| crystal | space group | experiment | method | result |
|---|---|---|---|---|
| TlNbOI4 | C2, no. 5 | - | r2SCAN+rVV10 shifted to the HSE06 gap | refractive index at long wavelengths 2.79; electronic permittivity 7.81; refractive index at 589 nm 2.64; birefringence at long wavelengths 0.578; birefringence at 589 nm 0.414; onset of direct absorption at 1 per μm 1.28 eV |
| Na2CeSc2Se6 | C2/m, no. 12 | - | r2SCAN+rVV10 shifted to the HSE06 gap | refractive index at long wavelengths 2.53; electronic permittivity 6.43; refractive index at 589 nm 2.91; birefringence at long wavelengths 0.311; birefringence at 589 nm 0.573; onset of direct absorption at 1 per μm 2.29 eV |
| Na2Cd2Se2S | C2/m, no. 12 | - | r2SCAN+rVV10 shifted to the HSE06 gap | refractive index at long wavelengths 2.24; electronic permittivity 5.04; refractive index at 589 nm 2.45; birefringence at long wavelengths 0.111; birefringence at 589 nm 0.101; onset of direct absorption at 1 per μm 2.28 eV |
| In2GaNpCl6 | R3 | - | r2SCAN+rVV10 shifted to the HSE06 gap | refractive index at long wavelengths 2.00; electronic permittivity 4.01; refractive index at 589 nm 2.07; birefringence at long wavelengths 0.046; birefringence at 589 nm 0.069; Abbe number 19 |
| C13H19N3O2 | P2_1, no. 4 | - | r2SCAN+rVV10 shifted to the HSE06 gap | refractive index at long wavelengths 1.64; electronic permittivity 2.67; refractive index at 589 nm 1.66; birefringence at long wavelengths 0.103; birefringence at 589 nm 0.118; Abbe number 43 |
| Sr2IBr3 | R-3m | - | r2SCAN+rVV10 shifted to the HSE06 gap | refractive index at long wavelengths 1.77; electronic permittivity 3.15; refractive index at 589 nm 1.81; birefringence at long wavelengths 0.021; birefringence at 589 nm 0.021; Abbe number 31 |
| ordered In0.5Ga0.5F2 | C2/c, no. 15 | - | r2SCAN+rVV10 shifted to the HSE06 gap | refractive index at long wavelengths 1.63; electronic permittivity 2.67; refractive index at 589 nm 1.68; birefringence at long wavelengths 0.040; birefringence at 589 nm 0.046; Abbe number 19 |
| CsCuSc2S4 | Cmcm, no. 63 | - | r2SCAN shifted to the HSE06 gap | refractive index at long wavelengths 2.58; electronic permittivity 6.65; refractive index at 589 nm 2.88; birefringence at long wavelengths 0.196; birefringence at 589 nm 0.393; onset of direct absorption at 1 per μm 1.96 eV |
| LiH2At | Cmcm, no. 63 | - | r2SCAN shifted to the HSE06 gap + SOC | refractive index at long wavelengths 1.86; electronic permittivity 3.45; refractive index at 589 nm 1.92; birefringence at long wavelengths 0.064; birefringence at 589 nm 0.070; Abbe number 19 |
| K2NaThF8 | Pmmm, no. 47 | - | r2SCAN shifted to the HSE06 gap | refractive index at long wavelengths 1.46; electronic permittivity 2.12; refractive index at 589 nm 1.47; birefringence at long wavelengths 0.119; birefringence at 589 nm 0.138; Abbe number 47 |
| Li2SmSbSe4 | P2/m, no. 10 | - | r2SCAN shifted to the HSE06 gap | refractive index at long wavelengths 3.03; electronic permittivity 9.19; refractive index at 589 nm 3.62; birefringence at long wavelengths 0.192; birefringence at 589 nm 0.399; onset of direct absorption at 1 per μm 2.18 eV |
| BaCuPd2F8 | P-1 | - | r2SCAN shifted to the HSE06 gap | refractive index at long wavelengths 1.73; electronic permittivity 2.99; refractive index at 589 nm 1.79; birefringence at long wavelengths 0.163; birefringence at 589 nm 0.205; Abbe number 12 |
| MgZrNi2Bi2 | I-42d | - | r2SCAN shifted to the HSE06 gap + SOC | refractive index at long wavelengths 4.94; electronic permittivity 24.5; refractive index at 589 nm 4.44; birefringence at long wavelengths 0.029; birefringence at 589 nm 0.240; onset of direct absorption at 1 per μm 0.59 eV |
| SrLa2ThN4 | Fmm2, no. 42 | - | r2SCAN shifted to the HSE06 gap | refractive index at long wavelengths 2.66; electronic permittivity 7.07; refractive index at 589 nm 3.13; birefringence at long wavelengths 0.070; birefringence at 589 nm 0.122; onset of direct absorption at 1 per μm 1.86 eV |
| BaSrSi | Pnma, no. 62 | - | r2SCAN shifted to the HSE06 gap | refractive index at long wavelengths 3.75; electronic permittivity 14.1; refractive index at 589 nm 3.90; birefringence at long wavelengths 0.165; birefringence at 589 nm 0.252; onset of direct absorption at 1 per μm 0.91 eV |
| RbLiZrBr6 | P-31c, no. 163 | - | r2SCAN+rVV10 shifted to the HSE06 gap | refractive index at long wavelengths 1.83; electronic permittivity 3.36; refractive index at 589 nm 1.90; birefringence at long wavelengths 0.009; birefringence at 589 nm 0.013; Abbe number 18 |
| Cs2RbLaBr6 | P2_1/c, no. 14 | - | r2SCAN+rVV10 shifted to the HSE06 gap | refractive index at long wavelengths 1.67; electronic permittivity 2.78; refractive index at 589 nm 1.69; birefringence at long wavelengths 0.009; birefringence at 589 nm 0.010; Abbe number 37 |
| Eu2B5O9Br | Pnn2 | - | r2SCAN shifted to the HSE06 gap | refractive index at long wavelengths 1.70; electronic permittivity 2.88; refractive index at 589 nm 1.72; birefringence at long wavelengths 0.021; birefringence at 589 nm 0.030; Abbe number 33 |
| Rb2NaTlBr4 | P2/m, no. 10 | - | r2SCAN+rVV10 shifted to the HSE06 gap | refractive index at long wavelengths 1.77; electronic permittivity 3.14; refractive index at 589 nm 1.81; birefringence at long wavelengths 0.024; birefringence at 589 nm 0.027; Abbe number 25 |
| GaAl2N3 | Cm, no. 8 | GaAl2N3 (alloy, P63mc): refractive index = 2.211 (film, along c, prism coupling at 632.8 nm) | r2SCAN shifted to the HSE06 gap | refractive index at long wavelengths 2.07; electronic permittivity 4.27; refractive index at 589 nm 2.11; birefringence at long wavelengths 0.036; birefringence at 589 nm 0.039; Abbe number 38 |
| AlAsTe | Pca21 | - | r2SCAN shifted to the HSE06 gap | refractive index at long wavelengths 3.72; electronic permittivity 13.8; refractive index at 589 nm 4.98; birefringence at long wavelengths 0.009; birefringence at 589 nm 0.118; onset of direct absorption at 1 per μm 1.92 eV |
| Ca4CuP3 | P6_3/mmc, no. 194 | - | r2SCAN shifted to the HSE06 gap | refractive index at long wavelengths 2.81; electronic permittivity 7.90; refractive index at 589 nm 3.31; birefringence at long wavelengths 0.096; birefringence at 589 nm 0.043; onset of direct absorption at 1 per μm 1.85 eV |
| Tl3LaPu2S6 | C2/m, no. 12 | - | r2SCAN+rVV10 shifted to the HSE06 gap | refractive index at long wavelengths 2.45; electronic permittivity 6.01; refractive index at 589 nm 2.58; birefringence at long wavelengths 0.067; birefringence at 589 nm 0.107; onset of direct absorption at 1 per μm 2.73 eV |
| ordered Cs0.2Rb0.8I | R-3m, no. 166 | - | r2SCAN shifted to the HSE06 gap + SOC | refractive index at long wavelengths 1.70; electronic permittivity 2.89; refractive index at 589 nm 1.74; birefringence at long wavelengths 0.001; birefringence at 589 nm 0.002; Abbe number 26 |
| CsRbNaAs | P6_3mc, no. 186 | - | r2SCAN+rVV10 shifted to the HSE06 gap | refractive index at long wavelengths 2.61; electronic permittivity 6.79; refractive index at 589 nm 3.24; birefringence at long wavelengths 0.080; birefringence at 589 nm 0.143; onset of direct absorption at 1 per μm 1.10 eV |
| CsCoRhSe3 | P2_1/m, no. 11 | - | r2SCAN+rVV10 shifted to the HSE06 gap | refractive index at long wavelengths 2.88; electronic permittivity 8.30; refractive index at 589 nm 3.48; birefringence at long wavelengths 0.559; birefringence at 589 nm 1.039; onset of direct absorption at 1 per μm 1.96 eV |
| Rb2LiBiF6 | Fm-3m, no. 225 | - | r2SCAN shifted to the HSE06 gap | refractive index at long wavelengths 1.59; electronic permittivity 2.51; refractive index at 589 nm 1.60; Abbe number 48; onset of direct absorption at 1 per μm 6.74 eV; calculated onset above band gap 0.34 eV |
| MgPSeS2 | C2/m, no. 12 | - | r2SCAN+rVV10 shifted to the HSE06 gap | refractive index at long wavelengths 2.35; electronic permittivity 5.50; refractive index at 589 nm 2.45; birefringence at long wavelengths 0.295; birefringence at 589 nm 0.344; Abbe number 18 |
| Ag2RuCl6 | P-1 | - | r2SCAN+rVV10 shifted to the HSE06 gap | refractive index at long wavelengths 2.60; electronic permittivity 6.74; refractive index at 589 nm 3.03; birefringence at long wavelengths 0.080; birefringence at 589 nm 1.578; onset of direct absorption at 1 per μm 1.38 eV |
| Sr3Sc2Bi4 | C2/m | - | r2SCAN+rVV10 shifted to the HSE06 gap | refractive index at long wavelengths 3.47; electronic permittivity 12.0; refractive index at 589 nm 3.69; birefringence at long wavelengths 0.466; birefringence at 589 nm 0.573; onset of direct absorption at 1 per μm 1.01 eV |
| CaAl2Se4 | Cccm, no. 66 | - | r2SCAN+rVV10 shifted to the HSE06 gap | refractive index at long wavelengths 2.34; electronic permittivity 5.49; refractive index at 589 nm 2.45; birefringence at long wavelengths 0.104; birefringence at 589 nm 0.118; Abbe number 18 |
| C4H12CoO9 | Cc, no. 9 | - | r2SCAN+U+rVV10 shifted to the HSE06 gap | refractive index at long wavelengths 1.63; electronic permittivity 2.66; refractive index at 589 nm 1.66; birefringence at long wavelengths 0.127; birefringence at 589 nm 0.136; Abbe number 30 |